Simulation summary

Crystal; Space group; Case; experiment; Method; Remark; Result
Y2MgRh4P3; #115; -; -; r2SCAN; -; average interband contribution to Im(ε) in the 800–2500 nm range 32
LaHoS3; #11; -; -; r2SCAN; -; cell volume per atom 23.7 Å^3/atom
Ir(SO4)2; #12; -; -; r²SCAN+rVV10; -; "electron density-of-states effective mass 7.2 m0; conduction-band effective DOS at room temperature 4.8e+20 cm^-3; energy offset of the next same-spin conduction band 2.46 eV; hole effective mass mp* 2.8 m0; density of states effective mass of holes 3.5 m0; effective DOS Nv (T = 300 K) 1.6e+20 cm^-3"
Zr2Si on Si(111), with segregated La; -; -; -; r²SCAN with HSE06 band edges; this method failed its lab check; "barrier height ΦBn 0.29 eV; barrier height ΦBp 0.82 eV"
In2Si2O7 (indium disilicate); #12; P substituting for Si; -; r²SCAN with HSE06 band edges; -; "charge-state transition level (+/0) referenced to the VBM 4.64 eV; charge-state transition level (+/0) under the CBM 0.07 eV"
MnFeSi2; #4; (10-1) slab; -; r2SCAN; -; surface energy 1.75 J/m2
epsilon-FeSi; P213; +1.5% uniaxial strain along [110]; unstrained FeSi (P213): smallest direct gap = 0.08 eV (single crystal, 4.2 K, infrared reflectivity and THz spectroscopy); AK13; -; calculated direct band gap 0.300 eV
W2N3 (ditungsten trinitride); #194; -; -; HSE03; -; density of states within about 0.2 eV of the Fermi energy 0.300 states/eV per atom